K4Ga13GeSb4P5 in I-4, no spin | r2SCAN meta-GGA | volume: 23.7 Å³ per atom
hafnium(IV) silicate in No. 141, Cu_i migration, zircon-type, 2+ charge state, unpaired electrons: 1 | HSE06 hybrid DFT | migration barrier (along [0 0 1]): 0.33 eV
SnPd5 (100) surface in No. 12, t_film = 12.4 Å | HSEsol | calculated band gap: 0.00 eV
ordered In0.75Ga0.25P0.25As0.75 (11-20) surface in No. 156, t_film = 10.5 Å | HSE06 hybrid DFT | calculated band gap: 1.62 eV
ordered Mg0.5Zn0.5O in No. 186, at 6 GPa | TPSSh | calculated smallest direct gap: 2.775 eV; vs experiment: Mg0.5Zn0.5O (alloy, P63mc): band gap = 4.5 eV (film)
ordered Ba0.5Sr0.5CuSeF in No. 99, point defect V_Se, 1a site at (0, 0, 0.5) | r2SCAN with HSE06 band edges | transition level above valence band (+2/0): 0.49 eV | transition level below conduction band (+2/0): 2.03 eV | transition level above valence band (0/-1): 2.33 eV | transition level below conduction band (0/-1): 0.20 eV | transition level above valence band (-1/-2): 2.42 eV | transition level below conduction band (-1/-2): 0.11 eV
BaLiB9O15 in No. 161 | r2SCAN meta-GGA | mean Bader basin volume (Li): 3.5 Å³ | mean Bader basin volume (Ba): 25.1 Å³ | mean Bader basin volume (B): 1.5 Å³ | mean Bader basin volume (O): 16.5 Å³
BiCd2Ag3O6 in No. 12 | MACE-MPA-0 (machine-learned potential) | lowest optical phonon at the zone centre (negative if imaginary): 33.18 cm⁻¹
Sc5ZrZn6 in Cmmm | r2SCAN meta-GGA | site moments (Zr): 0.41 μB
Ga12CoU4 in No. 229 | r2SCAN meta-GGA | mean phonon frequency (U): 109 cm-1 | mean phonon frequency (Co): 183 cm-1 | mean phonon frequency (Ga): 146 cm-1
kotulskite (PdTe) in P63/mmc, (10-10) surface, 14.4 Å film | DFT-LDA | work function: 5.07 eV
CoSn3P4O16 in No. 6 | r2SCAN+U | energy above hull: 108 meV/atom | density: 4.31 g/cm³ | formation energy with spin-orbit coupling: -2.107 eV/atom